{"compound": "ScZr6N8", "space_group": "Fm-3m, No. 225", "method": "DFT (r2SCAN)", "density [g/cm³]": 6.25, "energy above competing phases [meV/atom]": 28, "cohesive energy [eV/atom]": 7.00, "states at Fermi level [per eV per atom]": 0.16}
{"compound": "FeIn(BO3)2", "space_group": "R-3, No. 148", "method": "r²SCAN+U", "nearest neighbours (B–O) [Å]": 1.38, "nearest neighbours (Fe–O) [Å]": 2.03, "nearest neighbours (In–O) [Å]": 2.18}
{"compound": "C9H9NO5S", "space_group": "P-1, No. 2", "method": "r²SCAN + spin-orbit coupling", "valence spin splitting [meV]": 0.00, "valence spin splitting coefficient α [eV Å]": 0.00, "conduction spin splitting [meV]": 0.00, "conduction spin splitting coefficient α [eV Å]": 0.00}
{"compound": "Tl3Cu3Ta2S8", "space_group": "C2, No. 5", "method": "DFT (r2SCAN)", "density [g/cm³]": 5.87, "energy above competing phases [meV/atom]": -8, "cohesive energy [eV/atom]": 4.38}
{"compound": "Ga2Al2B3Sb7", "space_group": "I-4m2, No. 119", "method": "PET-OMAD-S (machine-learned potential)", "remark": "without LO-TO splitting", "highest zone-center phonon frequency [cm-1]": 508}
{"compound": "BaLaMgNbO6", "space_group": "F-43m, No. 216", "method": "DFT (r2SCAN)", "remark": "has imaginary modes", "most imaginary phonon frequency [cm-1]": -200, "highest phonon frequency [cm-1]": 806}
{"compound": "C7H5IO2", "space_group": "P21", "system": "at 4.5 GPa", "method": "DD-r²SCANH", "calculated smallest direct gap [eV]": 3.168}
{"compound": "kesterite CZGeS", "system": "negative charge carriers (e⁻)", "method": "HSE06 + spin-orbit coupling", "highest power factor over relaxation time (300 K) [×10¹⁰ W/(m K² s)]": 5.5, "highest power factor over relaxation time (600 K) [×10¹⁰ W/(m K² s)]": 17, "highest power factor over relaxation time (900 K) [×10¹⁰ W/(m K² s)]": 29}
{"compound": "Ba4Nb4O11", "space_group": "P4/mmm, No. 123", "method": "DFT (r2SCAN)", "wavelength (dip in reflectance) [nm]": 490, "reflectance (dip in reflectance) [%]": 12}
{"compound": "NaCd2AlSe4", "space_group": "I-42m, No. 121", "method": "r²SCAN+rVV10", "mean Bader charge (Na) [e]": 0.84, "mean Bader charge (Cd) [e]": 0.82, "mean Bader charge (Al) [e]": 2.25, "mean Bader charge (Se) [e]": -1.18}
{"compound": "SnAs4Te7", "space_group": "P-3m1", "method": "r²SCAN+rVV10", "electron density of states mass [m_e]": 0.82, "effective density of conduction states at 300 K [per cm³]": 1.9e+19, "distance to the next conduction band [eV]": 0.01, "hole mass [m_e]": 0.21, "hole density of states mass [m_e]": 0.82, "effective density of valence states at 300 K [per cm³]": 1.9e+19}
{"compound": "La2SbO2", "space_group": "I4/mmm, No. 139", "method": "SevenNet-l3i5 (machine-learned potential)", "volume [Å³/atom]": 23.2}
{"compound": "ZnCrIrO6", "space_group": "P42nm", "method": "DFT (r2SCAN)", "quadrupole coupling size (Cr) [MHz]": 9.82, "highest NQR line (Cr) [MHz]": 4.91}
{"compound": "GeIBr2", "space_group": "C2/m", "system": "at 4 GPa", "method": "DFT (LDA)", "calculated band gap [eV]": 1.73}
{"compound": "NiCuP", "space_group": "P-62m, No. 189", "method": "DFT (r2SCAN)", "net magnetic moment [μB/atom]": 0.00}
{"compound": "LaMgIn5", "space_group": "P4/mmm, No. 123", "method": "DFT (r2SCAN)", "remark": "metallic, and in good metals electrons carry most of the heat", "bulk over shear modulus": 2.00, "longitudinal sound speed [km/s]": 3.48, "transverse sound speed [km/s]": 1.91, "mean sound speed [km/s]": 2.13, "Debye temperature [K]": 211, "minimum lattice thermal conductivity [W/(m K)]": 0.45}
{"compound": "BaNdMn2O5", "space_group": "P4/mmm", "method": "r²SCAN+U", "volume [Å³/atom]": 13.6}
{"compound": "zirconium monosulfide (ZrS)", "space_group": "P4/nmm, No. 129", "method": "DFT (r2SCAN)", "highest mode slope [cm-1/GPa]": 4.2, "highest mode Gruneisen parameter": 1.72, "least Gruneisen parameter of modes from 50 cm-1": 0.16, "bulk modulus [GPa]": 119}
{"compound": "La3CoGa10", "space_group": "Immm, No. 71", "system": "spin-orbit: if heavy", "method": "anisotropic Eliashberg theory in r²SCAN", "superconducting temperature by anisotropic Eliashberg theory in r2SCAN, with any correction for spin-orbit coupling [K]": 0.1}
{"compound": "FeCoZnGe", "space_group": "I-4m2, No. 119", "method": "DFT (r2SCAN)", "field gradient Vzz (Zn) [×10²¹ V/m²]": -2.50, "field gradient's asymmetry (Zn)": 0.00, "quadrupole coupling size (Zn) [MHz]": 7.38, "highest NQR line (Zn) [MHz]": 2.21, "field gradient Vzz (Ge) [×10²¹ V/m²]": -3.17, "field gradient's asymmetry (Ge)": 0.00}
{"compound": "Ba2PdGa2", "system": "slab model of the (001) surface, thickness: approx. 11 Å, indexing: ordered cell, substitution: Al for outermost Ga", "method": "DFT-PBEsol", "mean distance to the nearest neighbour [Å]": 2.847, "height between the outermost atoms [Å]": 8.379, "distance from a replaced site to the nearest atom of the rest of the film [Å]": 2.478}
{"compound": "Tl3Ce2PaS6", "space_group": "C2/m, No. 12", "method": "r²SCAN+rVV10", "formation energy [eV/atom]": -1.53}
{"compound": "F-43m NiMnSb(110) on Imma SiB3(110)", "method": "r²SCAN+rVV10", "shortest distance across [Å]": 2.05, "interface dipole [eV]": 0.247}
{"compound": "Cu5AuGa2", "space_group": "I4/mmm, No. 139", "method": "DFT (r2SCAN)", "mean Bader charge (Cu) [e]": 0.01, "mean Bader charge (Au) [e]": -0.72, "mean Bader charge (Ga) [e]": 0.34}
{"compound": "BeZnSi2Bi4", "space_group": "I-4, No. 82", "method": "PET-MAD-S 1.6 (machine-learned potential)", "formation energy [eV/atom]": 0.25}
{"compound": "vanadium(IV) fluoride (VF4)", "space_group": "I4/mmm, No. 139", "method": "r²SCAN+U+rVV10", "field gradient Vzz (V) [×10²¹ V/m²]": -3.51, "field gradient's asymmetry (V)": 0.00, "quadrupole coupling size (V) [MHz]": 4.42, "highest NQR line (V) [MHz]": 0.946}
{"compound": "Ni5Ga3", "space_group": "Cmmm, No. 65", "system": "(010) surface plane, terminated by a half layer of Ni, with Ga beneath", "method": "DFT (r2SCAN)", "tensile surface stress averaged over directions [N/m]": 2.1}
{"compound": "LaCu6P2", "space_group": "P4/mmm, No. 123", "method": "DFT (r2SCAN)", "resistivity times mean free path along worst axis [×10⁻¹⁶ Ω m²]": 14.7}
{"compound": "MgSiN2", "space_group": "Pmc21", "method": "DFT (r2SCAN)", "bulk modulus [GPa]": 186, "experiment": "MgSiN2 (Pna21): bulk modulus 184 GPa (powder)"}
{"compound": "CuAlTeSe", "space_group": "Cc, No. 9", "system": "Si incorporated on the Al sublattice (SiAl)", "method": "r²SCAN with HSE06 band edges", "zero phonon line (hole capture at charge 0) [eV]": 1.43, "relaxation energy (hole capture at charge 0) [eV]": 0.32, "mean phonon energy (hole capture at charge 0) [meV]": 21, "lower bound on the Huang Rhys factor (hole capture at charge 0)": 14.9, "classical barrier to nonradiative capture (hole capture at charge 0) [eV]": 0.98, "emission peak if radiative (hole capture at charge 0) [eV]": 1.12}
{"compound": "SrCa5Sb4", "space_group": "C2/m, No. 12", "system": "121Sb Mössbauer spectrum", "method": "r²SCAN+rVV10", "mean isomer shift against InSb [mm/s]": 1.43}
{"compound": "CaMnCl6", "space_group": "R-3", "method": "DFT (LDA)", "volume [Å³/atom]": 21.4}